Table 2. First ionization energy of some elements
Element	IE (kJ/mol)
lithium (Li)	520
beryllium (Be)	900
boron (B)	801
carbon (C)	1086